Calculated properties

r2SCAN predicts that Zr6CrBi2 (#189) has an electronic density of states N(E_F) with SO coupling of 0.66 per eV per atom. r2SCAN predicts that Pt9In2Bi (#123) has an electronic density of states N(E_F) with SO coupling of 0.48 per eV per atom. r2SCAN predicts that MnGa2TeS3 (#1) has an electron DOS effective mass of 1.6 m_0, an effective DOS N_c (T = 300 K) of 5.3e+19 cm⁻³, a splitting between the lowest CB and the next like-spin CB of 0.03 eV, an effective mass of holes of 2.2 m_0, a density-of-states mass m_d* for holes of 4.4 m_0 and a N_v at 300 K of 2.3e+20 cm⁻³. HSE06 gives the (11-20) skutterudite Co2Ge3S3 surface (terminated by S over Ge, from the bulk band edges) a surface electron affinity (EA) of 3.78 eV. HSE06 gives BaAg4Se3 (#63) a calculated minimum direct band gap of 0.81 eV and a calculated energy gap including spin-orbit interaction of 0.79 eV. r2SCAN+rVV10 gives a titanium ditelluride contact to single-layer bismuth selenide a W_ad (unrelaxed) of 0.248 J m-2, a vertical distance between the monolayer and the surface of 3.479 Å, a contact work function of 5.006 eV and a sheet-induced vacuum level shift of 0.040 eV. LDA gives Sb7Te (P3m1) a total magnetic moment per atom of 0.00 Bohr magnetons per atom. r2SCAN gives La2NiSn3 (#8) a ρ × λ (worst axis) of 64.9 ×10⁻¹⁶ Ω m². HSEsol predicts that the (001) Mg4In4Sn surface (#139) (8.8 Å film) has an E_vac − E_F of 3.96 eV. r2SCAN+rVV10 gives neutral antisite Mn on the Ge sublattice in Mn2NiGe (#123) (32-atom cell, from the pure elements) a formation energy of 0.95 eV. Measurements on HfSi (Pnma) find a = 6.889, b = 3.772, c = 5.223 Å (diffraction, on the paper's own axes). Measurements on unstrained HfSi (Pnma) find a density of 10.28 g/cm³ (X-ray). r2SCAN gives FeB-type HfSi (Pnma) (+1.5% biaxial strain in the (100) plane) an a-axis lattice constant of 6.785 Å, a lattice constant b of 3.830 Å, a lattice parameter c of 5.304 Å, a D_calc of 9.953 g/cc, an average nearest-neighbour interatomic distance of 2.598 Å and a shortest Si nearest-neighbour distance of 2.484 Å. r2SCAN+rVV10 predicts that RbBaUSe4 (#107) has a m_h (∥ ab) of 0.99 m_0 and a hole effective mass along the c axis of 0.50 m_0. r2SCAN+rVV10 gives MnTeS2 (#10) a stiffness coefficient c11 of 99.9 GPa, a stiffness coefficient c12 of 13.5 GPa, a stiffness coefficient c13 of 16.0 GPa, a stiffness coefficient c22 of 87.6 GPa, a stiffness coefficient c23 of 5.6 GPa and a stiffness coefficient c33 of 23.7 GPa. r2SCAN gives the (100) Fe2PdAl2B2 surface (#65) (4.3 Å film) a total magnetic moment per atom of 0.66 Bohr magnetons per atom. r2SCAN+rVV10 with HSE06 band edges gives AlOCl on SnS a conduction band lineup (AlOCl measured from SnS) of 1.51 eV. r2SCAN predicts that a dilute Sb solute in β-V2N (P-31m) (remark: it replaces V; with a chemical potential of -0.57 eV for the replaced atom) has an enthalpy of solution from the pure element of 4.55 eV.